DFT results

Crystal; Symmetry; System; Method; Remark; Result; observed
CrSiTe3; R-3, no. 148; -; r²SCAN+rVV10; -; "hydrostatic pressure coefficient of the energy gap -6.2 meV/GPa; theoretical dE_g/d ln V 0.15 eV; theoretical rate of change of the minimum vertical gap with the natural logarithm of volume -0.02 eV; slope of ln(magnetic moment) vs. ln(volume) 0.25; inverse volume compressibility 24.6 GPa"; bulk modulus = 37 GPa
Mn2NiGaC; P4/mmm; -; r2SCAN; -; crystal density 7.14 g/cm³; -
Ti2Ni4GaAl; P4/mmm, no. 123; -; r2SCAN; -; "11 component of the elastic stiffness tensor in Voigt notation 294 GPa; 12 component of the elastic stiffness tensor in Voigt notation 96.2 GPa; 13 component of the elastic stiffness tensor in Voigt notation 160 GPa; 33 component of the elastic stiffness tensor in Voigt notation 228 GPa; 44 component of the elastic stiffness tensor in Voigt notation 98.6 GPa; 66 component of the elastic stiffness tensor in Voigt notation 34.0 GPa"; -
SiGe(110) (F-43m) on top of MgV2O6(001) (C2/m); -; -; r²SCAN+rVV10 with HSE06 band edges; -; "valence band discontinuity ΔEv (positive if higher in the film) 3.38 eV; conduction band discontinuity ΔEc (positive if higher in the film) 0.409 eV"; -
TiPd3In; C2/m, no. 12; -; r2SCAN; -; "principal EFG component Vzz at the Ti site 0.76 ×10²¹ V/m²; EFG asymmetry parameter η at the Ti site 0.54; Ti NQCC (absolute value) 4.53 MHz; highest ν_NQR(Ti) 0.941 MHz; principal EFG component Vzz at the In site -4.19 ×10²¹ V/m²; EFG asymmetry parameter η at the In site 0.64"; -
YAu6Si2; P4/mmm; -; r2SCAN; -; formation energy -0.36 eV atom⁻¹; -
Y3MgC4; Immm, no. 71; -; r2SCAN; -; "absorptive part of the interband relative permittivity at 0.5 eV 30; absorptive part of the interband relative permittivity at 0.75 eV 25; absorptive part of the interband relative permittivity at 1 eV 21; absorptive part of the interband relative permittivity at 1.25 eV 16; absorptive part of the interband relative permittivity at 1.5 eV 17; absorptive part of the interband relative permittivity at 2 eV 11"; -
VGaF6; R-3; -; PBEsol; -; lowest Γ-point phonon frequency excluding acoustic modes (imaginary reported as negative) 120.7 cm-1; -
YScCr2B8; Pmc21, no. 26; -; r2SCAN; -; "principal EFG component Vzz at the Y site -3.19 ×10²¹ V/m²; EFG asymmetry parameter η at the Y site 0.62; principal EFG component Vzz at the Sc site -1.32 ×10²¹ V/m²; EFG asymmetry parameter η at the Sc site 0.54; Sc NQCC (absolute value) 7.02 MHz; highest ν_NQR(Sc) 1.46 MHz"; -
Bi3AuSe2; Cmmm, no. 65; -; r²SCAN+rVV10; -; bulk modulus K 50 GPa; -
MnP-type PdSn; -; Sn(3d5/2) photoemission peak; HSE06; -; Fermi-referenced EB 482.49 eV; -
Mg8PdBi2; C2/m, no. 12; -; r2SCAN; -; "absorptive part of the interband relative permittivity at 0.5 eV 52; absorptive part of the interband relative permittivity at 0.75 eV 43; absorptive part of the interband relative permittivity at 1 eV 34; absorptive part of the interband relative permittivity at 1.25 eV 26; absorptive part of the interband relative permittivity at 1.5 eV 24; absorptive part of the interband relative permittivity at 2 eV 20"; -
Ag3CuF8; R-3m, no. 166; -; r2SCAN; may be too low, without LO-TO splitting; frequency of the highest phonon mode 478 cm-1; -
Sc2CoPd; P4/mmm, no. 123; -; r²SCAN + spin-orbit coupling; -; spin-only magnetisation 0.12 T; -
Sc6NbTe2; P-62m, no. 189; -; r2SCAN; -; "C_abs/V of a small sphere in water (400–700 nm) 18 μm²/μm³; C_abs/V of a small sphere in water (700–1350 nm) 4.5 μm²/μm³"; -
CrMnFe2; P4mm, no. 99; -; r2SCAN; -; "C_abs/V of a small sphere in water (400–700 nm) 12 μm²/μm³; C_abs/V of a small sphere in water (700–1350 nm) 3.9 μm²/μm³"; -
SrPb5Br12; C2/m, no. 12; -; r²SCAN+rVV10 shifted to the HSE06 gap; -; "RI (long-wavelength limit) 2.11; high-frequency dielectric constant ε∞ 4.47; index of refraction at 589 nm 2.21; long-wavelength birefringence 0.088; Δn(589 nm) 0.100; Abbe number 17"; -
Ni3In2Se2; R-3m, no. 166; -; r2SCAN; -; "principal EFG component Vzz at the Ni site 3.49 ×10²¹ V/m²; EFG asymmetry parameter η at the Ni site 0.07; Ni NQCC (absolute value) 13.7 MHz; highest ν_NQR(Ni) 6.83 MHz; principal EFG component Vzz at the Se site -5.59 ×10²¹ V/m²; EFG asymmetry parameter η at the Se site 0.00"; -
Sr2CeZnS5; Cmc21; -; r2SCAN; -; "mean Sr Bader volume 19.0 Å3; mean Ce Bader volume 18.1 Å3; mean Zn Bader volume 13.0 Å3; mean S Bader volume 29.8 Å3"; -
W2MoSi; Ama2, no. 40; -; r²SCAN+SOC; -; V/N 14.7 Å^3/atom; -
Pnma YScO3(100) on F-43m YNiSb(110); -; -; r²SCAN+rVV10; -; "interfacial work of separation 1.23 J/m²; shortest film–substrate distance 2.06 angstrom; interface dipole barrier -0.53 eV"; -
La3AlTiSe7; P63, no. 173; -; r²SCAN+rVV10; -; "Nv at 300 K 2e+20 cm^-3; separation of the two highest valence bands in the VBM spin channel 0.00 eV; energy spacing ΔE between the α- and β-spin valence-band tops 1.36 eV"; -
FeNi2B; Pnma, no. 62; (001) biaxial strain, ε = +0.5%; PBEsol; -; V/N 9.3 Å^3/atom; -
C7H4CuNS2; I-4, no. 82; -; r2SCAN; -; r²SCAN bandgap excluding SOC 2.25 eV; -
Zr2TiN2; C2/m, no. 12; -; r²SCAN+DMFT at 600 K; -; magnetic-ion share of the DMFT DOS at the gap edge where that share is smaller (0 if gapless or if a wide band sets the gap) 0.00 %; -
C22H30O4S2Si2; P-1, no. 2; -; r²SCAN+rVV10; -; "45 component of the elastic stiffness tensor in Voigt notation 0.5 GPa; 46 component of the elastic stiffness tensor in Voigt notation -1.3 GPa; 56 component of the elastic stiffness tensor in Voigt notation -0.1 GPa"; -
Y4NBr3Cl2; C2/m, no. 12; -; r²SCAN+rVV10; -; "Cl NQCC (absolute value) 3.34 MHz; highest ν_NQR(Cl) 1.86 MHz"; -
VAu8; I4/mmm; -; r2SCAN; metallic, and in good metals electrons carry most of the heat; "B/G 8.00; speed of sound (longitudinal) 3.14 km/s; shear-wave speed cs 1.03 km/s; mean acoustic wave velocity 1.17 km/s; Debye temperature (ΘD) 134 K; minimum lattice contribution to the thermal conductivity 0.43 W/(m K)"; -
IrRh2Ni2Al5; P4/mmm; (110) surface, 8.3 Å film; PBEsol; -; work function φ 4.85 eV; -
antiperovskite Ba3SnO; -; holes in the valence band; r²SCAN + spin-orbit coupling; The undoped crystal's own electrons and holes change the coefficient by 10 μV/K or more up to 10¹⁹ per cm³ at 300 K, up to 10²⁰ at 600 K and up to 10²⁰ at 900 K, and the second set's often at heavier doping and lower temperature too. Those values hang on the overlap, and on giving electrons and holes the same relaxation time. r2SCAN can close a real gap. HSE06 gives these bands a gap of 0.04 eV; "peak τ-scaled power factor σS²/τ at 300 K 7.5 ×10¹⁰ W/(m K² s); peak τ-scaled power factor σS²/τ at 600 K 27 ×10¹⁰ W/(m K² s); peak τ-scaled power factor σS²/τ at 900 K 53 ×10¹⁰ W/(m K² s)"; -
Na2Zn2AsP; P-4m2, no. 115; -; HSE06; -; average electron effective mass 0.07 m_e; -
Y4Te3Se3S; C2; -; PBEsol; -; "relative permittivity εr (electronic contribution, averaged over directions) 9.261; mean long-wavelength refractive index 3.043"; -